Na3Mg2SbO6 (space group C2/m); a hybrid's calculation of manganese's light (HSE06 ΔSCF on r²SCAN+U's structure, scaled to measurement); Mn²⁺ emission energy 1.587 eV
MgBe2F6 (space group I4/mmm, No. 139); a hybrid's calculation of manganese's light (HSE06 ΔSCF on r²SCAN+U's structure, scaled to measurement); Mn²⁺ emission energy 2.48 eV